DFT results

- ZrGe0.9Si0.1O4 (I4_1/a), random solid solution: DFT (r2SCAN) mixing enthalpy 1.6 meV/atom, regular solution parameter Ω 0.108 eV per shared site, mass density 5.93 g/cm³, excess volume relative to Vegard's law 0.0 %
- Pb2CoTeO6 (P-1): r2SCAN+U Néel point 19 K, magnetic ordering temperature in the mean-field approximation 34 K, TCW -77 K, energy width of the spin-wave spectrum 10 meV, maximum magnon velocity v_max 6.2 km s⁻¹, spin-wave velocity along the slowest direction 1.1 km s⁻¹ [measured: Pb2CoTeO6 (P21/c): Néel temperature = 16 K (roughly, from the heat capacity, on a polycrystal)]
- VNbO4(100) surface (Cmm2), 6.6 Å slab: DFT-PBEsol vacuum work function 4.75 eV
- MgNi2Sb (Fm-3m): hybrid DFT (HSE06) minimum optical phonon frequency ω_min at the Γ point (imaginary modes negative) 107.0 cm-1
- AsTeS2 (P1), positive charge carriers (holes): r2SCAN+SOC (remark: The undoped crystal's own electrons and holes change the coefficient by 10 μV/K or more up to 10¹⁸ per cm³ at 900 K, and the second set's often at heavier doping and lower temperature too. Those values hang on the gap, and on giving electrons and holes the same relaxation time. r2SCAN usually makes a gap too narrow. HSE06 gives these bands a gap of 1.45 eV) S (300 K, doping 1e+18 cm⁻³) 580 uV/K, S (300 K, doping 1e+19 cm⁻³) 383 uV/K, S (300 K, doping 1e+20 cm⁻³) 198 uV/K, S (300 K, doping 1e+21 cm⁻³) 54 uV/K
- LaRhC2 (P4_1), positive charge carriers (holes): r2SCAN+SOC (remark: The undoped crystal's own electrons and holes change the coefficient by 10 μV/K or more up to 10²⁰ per cm³ at 300 K, up to 10²⁰ at 600 K and up to 10²¹ at 900 K, and the second set's often at heavier doping and lower temperature too. Those values hang on the gap, and on giving electrons and holes the same relaxation time. r2SCAN can close a real gap. HSE06 gives these bands a gap of 0.19 eV) S (300 K, doping 1e+18 cm⁻³) 36 uV/K, S (300 K, doping 1e+19 cm⁻³) 48 uV/K, S (300 K, doping 1e+20 cm⁻³) 120 uV/K, S (300 K, doping 1e+21 cm⁻³) 40 uV/K
- glassy B0.38N0.38H0.24 (ρ = 3.210 g/cm³): r2SCAN+rVV10 (remark: a learned potential made the glass; the glass is under strong stress; this method failed its lab check; its conductivities tend to be low) Allen–Feldman thermal conductivity κAF at room temperature 2.26 W m⁻¹ K⁻¹, Dth at room temperature 0.942 mm²/s
- Ta4WC5 (R-3m): DFT (r2SCAN) number of electrons in occupied 5d states per Ta atom 3.7, number of electrons in occupied 5d states per W atom 4.6, number of electrons in occupied 2p states per C atom 3.4, centre of gravity of the occupied C 2p states with respect to the Fermi energy -5.24 eV
- CdPt2Al (P4/mmm): DFT-PBEsol Debye characteristic temperature from elastic data 262.3 K
- Y3InZn2 (P4/mmm): WC density of states N(E) averaged over approximately EF ± 0.4 eV 0.783 states/eV per atom
- Ag3F8 (P2_1/c): hybrid DFT (HSE06) calculated direct band gap 2.49 eV
- SrC18 (P-62m): r2SCAN+rVV10 average Bader volume of Sr 26.8 Å3, average Bader volume of C 8.8 Å3
- NH4CH2NS2 (Cc): r2SCAN+rVV10 hole band mass in a direction inclined at 8° to [100] 2.3 m_e, hole effective mass mh* at 8° from the (001) normal 5.4 m_e, hole mass along the b-axis 17 m_e
- TlAgUTe3 (Cmcm): r2SCAN+rVV10 plasma frequency ωp 1.39 eV, Fermi-surface rms average of vF 2.45 ×10⁵ m/s, ρ0 × λ 75.8 ×10⁻¹⁶ Ω m², ωp,min 0.28 eV, largest principal plasma frequency 2.27 eV, resistivity × MFP along the best axis 31.3 ×10⁻¹⁶ Ω m²
- LaZr2Ga2 (I4/mmm): DFT (r2SCAN) saturation magnetization 0.18 T, spin polarisation at the Fermi level 6 %
- La2Fe3Ge5 (C2/m): DFT (r2SCAN) calculated VBM–CBM gap 0.00 eV